First-principles data

GFN1-xTB (tight binding) predicts that ordered InP₀.₅As₀.₂₅Sb₀.₂₅ [P4̄m2] has a mean atomic volume of 28.7 A^3/atom.
r2SCAN meta-GGA predicts that Au₂La₂Pd [C2/m] has an unscreened free-carrier plasma energy ħω_p of 3.13 eV, a minimum Drude plasma frequency over polarization directions of 2.48 eV, a lowest plasmon energy ħω_pl of 11.44 eV, a −Re(ε)/Im(ε) at a wavelength of 633 nm of 0.41, a solar absorptance αs (opaque) of 42 % and a T_vis of a 10 nm film of 42 %.
PBEsol+SOC predicts that W2NiB2 [Immm] has an intrinsic resistivity at 300 K of 39.0 uOhm cm.
r2SCAN meta-GGA predicts that Au₅Mg₆Pt [Immm] has an average volume of magnesium atoms by Bader partitioning of 5.6 Å³, an average volume of platinum atoms by Bader partitioning of 29.8 Å³ and an average volume of gold atoms by Bader partitioning of 28.5 Å³.
DFT (PBEsol) gives Cu₂SbTe [P6̄m2] a min. optical phonon freq. at Γ (imag. as negative) of 94.30 1/cm, a phonon contribution to the basal-plane electrical resistivity at 300 K of 12.04 uOhm cm, a phonon-limited resistivity along the c axis at 300 K of 10.26 uOhm cm, a λ of 0.522 and an electronic mean free path ℓ at 300 K of 8.264 nm.
r2SCAN meta-GGA predicts that BaPd₃Sn₂ [P6/mmm] has a CIELAB lightness L* of 78, a CIELAB a* of -3, a CIELAB b* of 7 and a chroma in the CIE L*a*b* colour space of 8.
r2SCAN+U predicts that SmCu3Fe4O12 [Im-3] has an rms vibrational amplitude of samarium along a single axis at T = 0 K of 0.033 Å, an rms vibrational amplitude of copper along a single axis at T = 0 K of 0.036 Å, an rms vibrational amplitude of iron along a single axis at T = 0 K of 0.038 Å and an rms vibrational amplitude of oxygen along a single axis at T = 0 K of 0.053 Å.
dielectric-dependent PBE0 gives GaN with a Si₀.₇Al₀.₃O₁.₃₅N₀.₃₄ overlayer (remark: a learned potential made the glass) a theoretical Eg (insulator) of 7.264 eV.
HSE06+SOC gives holes in C10H12O14Y2 [P-1] (remark: The holes are so heavy that they may hop rather than move in bands, which the calculation assumes) a thermoelectric power at 900 K and a carrier density of 1e+18 cm⁻³ of 751 μV/K, a thermoelectric power at 900 K and a carrier density of 1e+19 cm⁻³ of 553 μV/K, a thermoelectric power at 900 K and a carrier density of 1e+20 cm⁻³ of 354 μV/K and a thermoelectric power at 900 K and a carrier density of 1e+21 cm⁻³ of 152 μV/K.
r2SCAN meta-GGA predicts that Y3PdGa3 [C2/m] has an unscreened free-carrier plasma energy ħω_p of 2.60 eV, a minimum Drude plasma frequency over polarization directions of 1.60 eV, a lowest plasmon energy ħω_pl of 13.40 eV, a −Re(ε)/Im(ε) at a wavelength of 633 nm of 0.22, a solar absorptance αs (opaque) of 46 % and a T_vis of a 10 nm film of 37 %.
r2SCAN meta-GGA predicts that AgLa₆Ru₂ [C2/m] has a volume-normalised absorption cross-section of a small spherical particle in water over 400–700 nm of 14 μm²/μm³ and a volume-normalised absorption cross-section of a small spherical particle in water over 700–1350 nm of 5.0 μm²/μm³.
DFT-LDA predicts that ordered KSe₀.₅S₀.₅ [P6₃mc] has an electron effective mass of 0.47 mₑ.
r2SCAN meta-GGA gives AgLa₄Pt [F4̄3m] a density of states at the Fermi level with spin-orbit coupling of 1.04 per eV per atom.
r2SCAN+rVV10 gives K(110) on molybdenum disilicide-structured WSi₂(001) an interfacial work of separation of 1.08 J m-2, an adhesion energy Wad (capped at twice the metal's surface energy) of 0.26 J m-2, a contact angle of 0 deg and a separation between the metal and substrate slabs of 2.53 Å.
DFT (PBEsol) predicts that AgPO3 [C2/m] has a theoretical minimum direct band gap of 0.819 eV.
DFT (PBEsol) predicts that ordered Hg₀.₁₂₅Zn₀.₈₇₅S₀.₅Se₀.₅ [P3m1] has a min. optical phonon freq. at Γ (imag. as negative) of 17.61 1/cm.
r2SCAN meta-GGA predicts that Ba2PdAl4Si3 [P-4m2] has a CIELAB lightness L* of 75, a CIELAB a* of 2, a CIELAB b* of -5 and a chroma in the CIE L*a*b* colour space of 5.
In the lab, MnFe2O4 (Fd-3m) shows a band gap of 1.5 eV (nanostructure, 6 nm, diffuse reflectance). GW (G0W0@HSE06) predicts that spinel MnFe2O4 [Fd-3m] has a theoretical electronic band gap of 2.36 eV.
As measured, the interface of Ge with AlAs has a valence band offset of 0.95 eV (in size, amorphous Ge deposited on AlAs(110), photoemission). HSE06+SOC gives Ge/AlAs on a (110) Ge substrate a valence band offset (Ge relative to AlAs) of 1.257 eV, a theoretical bandgap of Ge of 0.716 eV and a theoretical bandgap of AlAs of 1.967 eV.
r2SCAN+U+rVV10 predicts that Br₂Cl₂CuFe [P1] has a formation energy of -0.73 eV/atom.
r2SCAN meta-GGA predicts that Ca4HgSe5 [R-3m] has a formation energy of -1.84 eV/atom.
r2SCAN+SOC gives MnRb₂S₆Sc₂ [C2/m] a magnetocrystalline anisotropy constant of 0.0054 MJ/m³, a magnetocrystalline anisotropy energy of 0.0091 meV per magnetic atom and a μ₀M_spin of 0.13 T.
r2SCAN meta-GGA gives Al₅MgSc₂ [Amm2] a ⟨q_Bader⟩(Sc) of 1.28 e, a ⟨q_Bader⟩(Mg) of 1.46 e and a ⟨q_Bader⟩(Al) of -0.80 e.
r2SCAN+rVV10 gives Au₂BaBi₄ [P4₂/mnm] a Vzz at the Ba nucleus of -1.76 ×10²¹ V/m², a Ba NQCC (absolute value) of 10.0 MHz, a highest nuclear quadrupole resonance frequency of barium of 5.08 MHz, a Vzz at the Bi nucleus of -33.9 ×10²¹ V/m² and a Bi quadrupolar asymmetry parameter ηQ of 0.40.
r2SCAN meta-GGA predicts that Cd3HgSeTe3 [R3m] (remark: doubtful) has an average lattice thermal conductivity at 300 K of 1.490 W/m-K, a lattice thermal conductivity perpendicular to the c axis at 300 K of 1.674 W/m-K, a lattice thermal conductivity in the c direction at 300 K of 1.121 W/m-K and an average lattice thermal conductivity of the isotopically pure crystal at 300 K of 1.501 W/m-K.
Experimentally, BCr (Cmcm) has a formation enthalpy of -75.3 kJ/mol (298.15 K). HSE06+D3 gives orthorhombic BCr a formation energy of -0.20 eV/atom.
HSE06 hybrid DFT gives Cr₃Li₂NbO₈ [P6₃mc] a theoretical electronic band gap of 3.50 eV.
r2SCAN meta-GGA gives Au₈GaMn₂ [C2/m] a density of states at the Fermi level with spin-orbit coupling of 0.29 per eV per atom.
r2SCAN+rVV10 and r2SCAN gives As₄In₂MgSn [I4̄2m] a C11 of 80.4 GPa, a C12 of 46.3 GPa, a C13 of 46.6 GPa, a C33 of 79.0 GPa, a C44 of 36.3 GPa and a C66 of 35.1 GPa.
r2SCAN meta-GGA gives CGe₇ [Pmm2] a theoretical electronic band gap of 0.00 eV.
r2SCAN+rVV10 with HSE06 band edges gives orthorhombic BaTiO₃(100) on hexagonal MnTe(101̄2) a valence band offset (BaTiO₃ relative to MnTe) of -3.50 eV and a conduction band offset (BaTiO₃ relative to MnTe) of -1.05 eV.
r2SCAN with HSE06 band edges predicts that a lithium atom occupying a strontium lattice site in GeN₆Sr₇ [Pbcn] (site 8d at 0.04 0.24 0.52) (remark: further charges may be stable) has a zero-phonon line (ZPL) for electron capture at q = 0 of 1.67 eV, a Franck–Condon relaxation energy on electron trapping by the 0 charge state of 0.41 eV, an average phonon energy for electron capture in charge state 0 of 44 meV, a lower bound on the electron–phonon coupling strength (Huang–Rhys S) for electron capture at defect charge 0 of 9.3, a classical activation energy for non-radiative electron capture by a centre of charge 0 of 0.99 eV and a luminescence band maximum for radiative capture of an electron by the defect with charge 0 of 1.27 eV.